Computed values

[r2SCAN+SOC] monoclinic Ba2Mg2Sb3 (No. 12), electron transport (remark: The undoped crystal's own electrons and holes change the coefficient by 10 μV/K or more up to 10¹⁹ per cm³ at 600 K and up to 10¹⁹ at 900 K, and the second set's often at heavier doping and lower temperature too. Those values, of which some even have their sign reversed, hang on the gap, and on giving electrons and holes the same relaxation time. r2SCAN usually makes a gap too narrow. HSE06 gives these bands a gap of 0.68 eV): Seebeck coefficient α for a doping density of 1e+18/cm³ at 300 K = -496 μV/K, Seebeck coefficient α for a doping density of 1e+19/cm³ at 300 K = -299 μV/K, Seebeck coefficient α for a doping density of 1e+20/cm³ at 300 K = -116 μV/K
[r²SCAN] NiPd3Si4 (P21/m): u_rms(Ni) along a at 298 K = 0.072 Å, rms vibrational amplitude of Ni in the b direction at 298 K = 0.084 Å, rms thermal displacement of Ni atoms parallel to c at 298 K = 0.071 Å, u_rms(Pd) along a at 298 K = 0.066 Å, rms vibrational amplitude of Pd in the b direction at 298 K = 0.084 Å, rms thermal displacement of Pd atoms parallel to c at 298 K = 0.069 Å
[r²SCAN] Y2PtSi (Amm2): average volume per atom = 22.3 Å³ per atom
[r²SCAN] tetragonal Ni2RuAl3 (No. 123): magnitude of e²qQ/h at the Ru site = 55.2 MHz, highest zero-field quadrupole resonance frequency of the Ru nuclei = 16.6 MHz
[r2SCAN+rVV10 with HSE06 band edges] AlSb(110)/La2Hf2O7(110): valence band offset (AlSb relative to La2Hf2O7) = 2.96 eV, conduction band offset (AlSb relative to La2Hf2O7) = -1.39 eV
[r²SCAN] tetragonal Ba2Ag2SeSF2 (No. 99) (remark: signs depend on the cell's orientation): electronic term of the EO tensor element r13 = -0.18 pm/V, electronic term of the EO tensor element r33 = -0.10 pm/V, electronic term of the EO tensor element r51 = -0.23 pm/V
[r²SCAN] Pd4AuBi (C2/m): mean Bader basin volume V_Bader of Pd = 16.2 Å^3, mean Bader basin volume V_Bader of Au = 18.2 Å^3, mean Bader basin volume V_Bader of Bi = 18.5 Å^3
[r2SCAN+U shifted to the HSE06 gap] triclinic MnTi3Sb2(PO4)6 (No. 1): refractive index (589 nm, nearly ⊥ ab plane) = 1.72, index of refraction at 22° to the a-axis for a wavelength of 589 nm = 1.83, refractive index for 589 nm light polarised at an angle of 9° to the b-axis = 1.84
[r2SCAN with HSE06 band edges] TiN on an AlAs(110) substrate (remark: this method failed a lab check: a barrier's change between two contacts on one III–V crystal; this method failed a lab check: a barrier's change between two nitrides or other such compounds on Si or Ge): electron barrier height = 0.677 eV, hole barrier height = 1.32 eV
[r2SCANh] scheelite-type BaMoO4 (I41/a): high-frequency dielectric constant ε∞ = 3.27
[vdW-DF-cx] CdP2 (Pna21), at 3 GPa: calculated min. direct gap = 1.812 eV; vs experiment: CdP2 (P43212) at ambient pressure: band gap = 2.02 eV (single crystal, 293 K)
[r²SCAN] monoclinic Sr2Cu2Zn3 (No. 12): unscreened intraband plasma energy = 4.93 eV, lowest unscreened intraband plasma energy over electric-field directions = 3.78 eV, lowest plasmon energy = 10.62 eV, plasmonic figure of merit −ε′/ε″ at 633 nm = 0.87, solar absorptance of an opaque sample = 33 %, visible transmittance T_vis at a film thickness of 10 nm = 40 %
[r²SCAN] tetragonal Ca4SnAs (No. 123): convex hull distance ΔE_hull = 54 meV per atom, E_coh = 3.32 eV atom⁻¹, mass density = 3.07 g/cm3, DFT+SOC formation energy = -0.913 eV atom⁻¹
[r2SCAN+rVV10 shifted to the HSE06 gap] tetragonal BaGa2Te4 (No. 97): calculated absorption onset relative to the band gap = 1.19 eV, absorption threshold for vertical transitions at α = 10 μm⁻¹ = 2.55 eV, direct absorption coefficient at 589 nm = 0.31 per μm, ideal PCE at 0.5 μm absorber thickness (direct transitions only) = 8.3 %
[r²SCAN] La4AgAu3 (Pm): real part of the dielectric constant at a wavelength of 633 nm = -7.9, imaginary part of the dielectric constant at a wavelength of 633 nm = 14
[r2SCAN+rVV10 shifted to the HSE06 gap] rhombohedral Tl2CeBr6 (No. 148): calculated absorption onset relative to the band gap = 0.17 eV, absorption threshold for vertical transitions at α = 10 μm⁻¹ = 2.78 eV, direct absorption coefficient at 589 nm = 0.00 per μm, ideal PCE at 0.5 μm absorber thickness (direct transitions only) = 11.5 %
[r²SCAN] Bi3CuO6 (P2/m), (110) surface, ending in O over O and BiO: surface energy = 0.43 J/m^2
[r2SCAN+U] monoclinic CsLiPuCl5 (No. 15): local magnetic moment on Pu = 4.72 μ_B
[r2SCAN+SOC] NaErS2 (R-3m), electrons: Seebeck coefficient α for a doping density of 1e+18/cm³ at 600 K = -626 μV/K, Seebeck coefficient α for a doping density of 1e+19/cm³ at 600 K = -428 μV/K, Seebeck coefficient α for a doping density of 1e+20/cm³ at 600 K = -236 μV/K, Seebeck coefficient α for a doping density of 1e+21/cm³ at 600 K = -84 μV/K
[r²SCAN] BaPd2Sb (Pnma), (101) surface: meta-GGA (r2SCAN) adsorption energy for *H = -0.75 eV, *CO adsorption energy ΔE from r2SCAN = -1.833 eV, ΔE(H*) − ΔE(CO*) computed with r2SCAN = 1.09 eV
[r²SCAN] Sr2Au4In3Al (P-4m2): E_f = -0.61 eV atom⁻¹
[r2SCAN+rVV10] hexagonal FeP3N6 (No. 186): E_f = -0.38 eV atom⁻¹
[GGA-PBEsol] hexagonal CaAlGe (No. 187): mass density = 3.471 g/cm3, mean nearest-neighbour (NN) spacing = 2.712 Å, a-axis lattice constant = 4.223 Å, unit-cell parameter c = 4.326 Å, average of the 12 shortest interatomic distances from the Ca site = 3.259 Å
[HSE] zinc-blende indium(III) phosphide (No. 216), phosphorus-on-indium antisite defect: net spin magnetic moment ms at defect charge +2 = 0 μ_B, net spin magnetic moment ms at defect charge +1 = 1 μ_B, net spin magnetic moment ms at defect charge 0 = 0 μ_B